Calculated properties

Q: What does r²SCAN with spin-orbit coupling give for K₂Sn₂BiAs (Pmn2₁)?
A: The Rashba parameter at the conduction band minimum (r2SCAN) is 1.92 eV Å, the proportion of conduction band edge spin polarization along one axis, r2SCAN meta-GGA is 77 %, the overall uniaxial spin fraction at the conduction band minimum in r²SCAN is 76 % and the valley splitting at the valence band maximum (r2SCAN) is 0.000 meV.

Q: What does DFT (PBEsol) give for Sr₂Zn₂Br (P6₃/mmc)?
A: The V/N is 28.2 Å3/atom.

Q: What does PBEsol, for the best-conducting or the mean polarisation give for BaMgTa₂O₆ (Fm3̄m) (wavelength: 633, thickness: 200)?
A: The energy of the first plasmon for the polarisation of highest conductivity or averaged over polarisations is 2.37 eV.

Task: estimate the r2SCAN meta-GGA result for NaCuO (I4/mmm).
Answer: density 3.81 g/cc, formation energy with respect to competing phases -50 meV per atom and E_coh 3.71 eV atom⁻¹

Q: What does r2SCAN meta-GGA give for SnRu₆Mo₁₂Se₂₄ (P1̄)?
A: The density is 6.74 g/cc, the formation energy with respect to competing phases is 44 meV per atom, the E_coh is 4.55 eV atom⁻¹ and the electronic DOS g(EF) is 0.27 per eV per atom.

Task: estimate the DFT (PBEsol) result for the neutral S vacancy (VS) (site 2 of 3) in TiP₂S₆ (Fdd2) (simulation box of 36 atoms).
Answer: calculated widest DOS gap near the Fermi level EF 1.155 eV and calculated HOMO-LUMO gap 1.155 eV

Q: What does r²SCAN+rVV10 give for SrTeO₃ (R3c)?
A: The magnetization M is 0.00 μB/atom.

Task: estimate the HSE06 hybrid DFT result for K₂Te₃ (Immm).
Answer: calculated direct band gap 1.31 eV

Task: estimate the r²SCAN+rVV10 result for SrAg₂Sn₂Te₄ (R3̄m).
Answer: ΔEf -0.56 eV atom⁻¹

When BaPb3 (Mg3In type, R-3m) is measured, the density is 9.62 g/cm³ (single crystal, X-ray density, single-crystal X-ray diffraction).
Q: What does DFT (PBE) give for BaPb₃ (Pm3̄m)?
A: The density is 9.25 g/cc, the formation energy with respect to competing phases is 10 meV per atom, the E_coh is 3.05 eV atom⁻¹ and the electronic DOS g(EF) is 0.26 per eV per atom.

Q: What does r²SCAN+U give for ScV₃O₆ (P1)?
A: The V/N is 10.5 Å3/atom.

When TaC (Fm-3m) at ambient pressure is measured, the volume is 11.04 Å³/atom (diffraction).
Q: What does DFT (PBE) give for rock-salt TaC (Fm3̄m) (6 GPa)?
A: The V/N is 11.0 Å3/atom.

Task: estimate the DFT-LDA result for In₃P₂As (I4̄m2) (remark: doubtful: the gap is so narrow that the bands may be inverted).
Answer: reciprocal of the direction-averaged inverse hole effective mass 0.055 mₑ

Q: What does r²SCAN+rVV10 give for MoSe₂O₇ (P1)?
A: The lowest optic-mode frequency ω_opt,min is 86 cm⁻¹, the highest zone-centre vibrational frequency including the LO shift is 1015 cm⁻¹, the total bandwidth of hyperbolic dispersion is 576 cm⁻¹ and the lowest polar phonon frequency is 86 cm⁻¹.

Q: What does r2SCAN meta-GGA give for YPt₅ (F4̄3m)?
A: The density is 16.95 g/cc, the E_coh is 6.09 eV atom⁻¹ and the electronic DOS g(EF) is 0.849 per eV per atom.

Task: estimate the r2SCAN meta-GGA result for AlNbC2 (P-6m2) (remark: doubtful).
Answer: bulk resistivity at room temperature 69.8 micro-ohm cm

Task: estimate the HSE06 hybrid DFT result for the (10-11) surface of CaMg2Sb2 (P-3m1) (14.2 Å film).
Answer: surface EA 3.74 eV

Q: What does r2SCAN meta-GGA give for Y₃ThP₄ (C2/m)?
A: The magnetization M is 0.00 μB/atom.

Q: What does r²SCAN+rVV10 give for Mn₂SnS₃ (P3̄m1)?
A: The electron effective mass m* is 1.15 mₑ.

Q: What does PBEsol on HSE06 bands + SOC give for T2-MgAl₂C₂ (P3̄m1)?
A: The in-plane (ab) hole mobility at 300 K is 21.23 cm2/V·s, the c-axis μp at 300 K is 123.9 cm2/V·s, the average hole mobility in the strained plane at 300 K is 72.55 cm2/V·s and the hole mobility perpendicular to the strained plane at 300 K is 21.23 cm2/V·s.

Task: estimate the DFT (PBEsol) result for Sr₄SeO₃ (Pm3̄m).
Answer: mean electronic dielectric constant ε∞ 4.521, n∞ (orientational average) 2.126 and signed birefringence (nε − nω) 0.000

Task: estimate the r²SCAN+rVV10 result for Na₃ReO₂N₂ (Fmm2).
Answer: calculated energy band gap 3.03 eV

Experiment gives MgAl2S4 (Pnma) a band gap of 4.14 eV (single crystal, 300 K, optical energy gap).
Task: estimate the HSE06 hybrid DFT result for MgAl₂S₄ (I4̄).
Answer: calculated direct band gap 4.47 eV

Q: What does DFT (PBE) give for LiAgCl2 (P4/mmm)?
A: The electron effective mass m* is 0.31 mₑ.

Task: estimate the r²SCAN linear response result for FeOCl (Pmmn).
Answer: linear-response Curie–Weiss temperature ΘCW -686 K

Task: estimate the Boltzmann equation in PET-MAD, on a structure that the potential relaxed and DFT didn't result for CsCdSb (P-6m2) (temperature: 300).
Answer: κC/(κP + κC) at 300 K (phonon BTE, ML potential) 1 %, four-phonon scattering fraction for heat-carrying phonons at 300 K (BTE, MLIP) 21 % and mean free path above which phonons carry half of the heat at 300 K (Boltzmann transport, machine-learned potential) 21.8 nm

Task: estimate the r2SCAN meta-GGA result for Ca₂CuH₆ (I4/mmm).
Answer: ΔEf -0.43 eV atom⁻¹

Task: estimate the r2SCAN meta-GGA result for LiIn₂AlF₆ (Fm3̄m).
Answer: magnetization M 0.00 μB/atom

In the lab, Li2Se (Fm-3m) at ambient pressure shows a volume of 18.05 Å³/atom (diffraction).
Q: What does DFT (PBEsol) give for antifluorite Li₂Se (2 GPa)?
A: The V/N is 16.9 Å3/atom.

Q: What does r²SCAN+rVV10 give for NiCr₂Se₂S₂ (C2/m)?
A: The V/N is 17.4 Å3/atom.

Measurements on unstrained SiO2 (P3121) find a volume of 12.62 Å³/atom (diffraction).
Task: estimate the PET-OMAD-S+D3(BJ) (machine-learned potential) result for beta-cristobalite SiO2 (I-42d) (-1% biaxial strain in the (001) plane).
Answer: V/N 14.2 Å3/atom

Q: What does r²SCAN+rVV10 give for Ca₄PBr₅ (C2/m)?
A: The highest value of the Brillouin figure n⁷p²/(ρv) is 395.3 10⁻⁹ m² s/kg, the pressure dependence of the mean index of refraction d⟨n⟩/dP is 27.31 10⁻³ per GPa, the highest photoelastic stress coefficient is 7.2 per TPa and the highest AO figure of merit for longitudinal acoustic waves is 28.71 10⁻¹⁵ s³/kg.